Computed values

## ordered PbZr$_{0.5}$Ti$_{0.5}$O$_3$ (P4mm), H interstitial defect (H$_{i}$), growth conditions giving the lowest defect formation energy
r2SCAN with HSE06 band edges results
formation energy for E$_F$ in the middle of the band gap: 0.49 eV

## CaBi2F8 (C2/m)
r2SCAN meta-GGA results
remark: has imaginary modes
softest phonon mode frequency (negative if unstable): -121 cm⁻¹
phonon cutoff frequency: 477 cm⁻¹
frequency of the uppermost LO branch as q → 0: 460 cm⁻¹

## Ag$_8$SeF$_6$ (R$\bar{3}$)
r2SCAN meta-GGA results
hull distance: 20 meV atom⁻¹
cohesion energy: 3.01 eV/atom
ρ$_{calc}$: 7.15 g cm⁻³

## Rb$_3$NaCr$_2$Cl$_9$ (P$\bar{3}$m1)
r2SCAN+U+rVV10 results
hull distance: 18 meV atom⁻¹
ρ$_{calc}$: 3.11 g cm⁻³

## Sr$_3$WO$_6$ (P2$_1$/c), excess electron self-trapped as a small polaron
r2SCAN meta-GGA results
trapping energy: 0.40 eV
level position below the CBM: 1.38 eV
lattice distortion energy: 0.98 eV
migration barrier: 0.26 eV

## HgS$_{0.743}$Te$_{0.257}$ (F$\bar{4}$3m), disordered solid solution
HSE06 hybrid DFT results
theoretical band gap including spin-orbit coupling: 0.04 eV
theoretical bowing parameter b of the energy gap: 0.49 eV

## CaZnC2N4 (R-3m), 2 + 2 superlattice
DFT (PBEsol) results
E$_f$: -0.46 eV/atom

## GeV$_2$O$_4$ (Fd$\bar{3}$m), temperature: 300
r2SCAN+U results
remark: without scattering by spins
lattice thermal conductivity along the most conductive direction at 300 K (BTE, r2SCAN+U): 44.97 W m⁻¹ K⁻¹
directionally averaged isotopically pure lattice thermal conductivity κ$_{lat}$ at 300 K from the Boltzmann transport equation with r²SCAN+U: 46.11 W m⁻¹ K⁻¹
a-axis lattice thermal conductivity κ$_{lat}$ at 300 K (r2SCAN+U, phonon BTE): 44.97 W m⁻¹ K⁻¹
r2SCAN+U phonon thermal conductivity in the b direction at 300 K from the Boltzmann transport equation: 44.97 W m⁻¹ K⁻¹
κ$_{ph}$ ∥ c (300 K, BTE, r2SCAN with Hubbard U): 44.97 W m⁻¹ K⁻¹

## trigonal Pr$_2$O$_3$(0001)/tetragonal ThOSe(001)
r2SCAN+rVV10 results
work of interfacial separation: 0.39 J/m^2
minimum atom–atom distance between film and substrate: 3.10 Å
interfacial dipole energy: -0.19 eV

## LaYNi$_2$Al$_4$ (Amm2)
r2SCAN meta-GGA results
ε″ (interband, 0.5 eV): 39
ε″ (interband, 0.75 eV): 22
ε″ (interband, 1 eV): 30
ε″ (interband, 1.25 eV): 32
ε″ (interband, 1.5 eV): 25
ε″ (interband, 2 eV): 21

## Na$_2$Ge$_3$P$_3$ (C2/m), As atom occupying a P lattice site (AsP), 4i site, fractional coordinates 0.25, 0, 0.8, growth regime where this defect forms most readily
r2SCAN with HSE06 band edges results
remark: Its formation energy is below zero at every Fermi level, so either the crystal takes up this defect in bulk, or a competing phase that would limit it isn't listed
defect formation energy at the valence band maximum (q = +1): 0.30 eV
defect formation energy at the valence band maximum (q = 0): -0.18 eV

## Sn$_2$S$_3$ (P2$_1$/m)
r2SCAN and r2SCAN+rVV10 results
ε$_∞$: 10.2
ε$_{ionic}$: 18.8
optical index n: 3.19
optical anisotropy Δn: 0.345
below-gap reflectance: 0.273
α$_{el}$: 21.8 Å³ per formula unit

## ordered Hf$_{0.5}$Zr$_{0.5}$O$_2$ (Pc), La–Si complex (LaHf–SiHf), alloy with ordered site occupancy
r2SCAN meta-GGA results
binding energy (isolated defects minus complex) for La$_{Hf}$ (q = -1) + Si$_{Hf}$ (q = +1) ⇌ (La$_{Hf}$–Si$_{Hf}$) (q = 0): 0.83 eV

## CsBi4Te6 (C2/m)
B3LYP results
remark: it relaxed far from the starting structure
cell volume per atom: 42.0 Å³ per atom
measured: volume 36.49 Å³/atom (293 K, diffraction)

## layered perovskite Ca$_2$Nb$_2$O$_7$ (P2$_1$)
r2SCAN shifted to the HSE06 gap results
refractive index at 589 nm normal to the ab plane: 2.12
n (E ∥ a, λ = 589 nm): 2.13
index of refraction along b at a wavelength of 589 nm: 2.18
measured: refractive index 1.97 (single crystal, least principal value)

## VP$_2$O$_7$ (P2$_1$), temp. 300 K
r2SCAN+U results
median phonon MFP for thermal transport: 10 nm
median phonon group velocity (heat-carrying modes): 3.0 km s⁻¹
median relaxation time τ of the heat carriers: 3.4 ps

## AgScSnSeS$_2$ (Cmcm)
r2SCAN meta-GGA results
E$_f$: -1.02 eV/atom

## CaAuO$_2$ (C2/m)
r2SCAN meta-GGA results
CBM effective mass: 0.45 m0

## AcIF$_2$ (P$\bar{3}$m1)
r2SCAN+rVV10 results
conduction-band effective mass parallel to the ab plane: 0.69 m0
electron mass parallel to the c-axis: 1.1 m0

## Cu8Al2Si (C2/m), (51-1) surface
r2SCAN meta-GGA results
E$_{surf}$: 1.36 J/m^2

## MnPd$_4$Te (C2/m)
r2SCAN meta-GGA results
Mn spin moment magnitude (with SOC): 4.24 μB

## ScMn2B4 (Immm)
r2SCAN meta-GGA results
number of electrons in occupied 3d states per Sc atom: 2.0
centre of gravity of the occupied Sc 3d states with respect to the Fermi energy: -3.40 eV
number of electrons in occupied 3d states per Mn atom: 5.7
centre of gravity of the occupied Mn 3d states with respect to the Fermi energy: -2.53 eV
number of electrons in occupied 2p states per B atom: 2.6
centre of gravity of the occupied B 2p states with respect to the Fermi energy: -4.36 eV

## In$_4$Te$_3$ (Pnnm), structure relaxed with r2SCAN+rVV10
DD-r2SCANH results
theoretical minimum direct band gap: 0.52 eV
measured: band gap 0.48 eV (In4Se3 type, orthorhombic, direct)

## LaY3Ti4O12 (Pm)
r2SCAN+U results
principal component of the electric field gradient at the lanthanum site: -10.1 ×10²¹ V/m²
La-site field-gradient asymmetry parameter: 0.16
magnitude of the La quadrupole coupling constant: 50.1 MHz
highest nuclear quadrupole resonance frequency of lanthanum: 10.7 MHz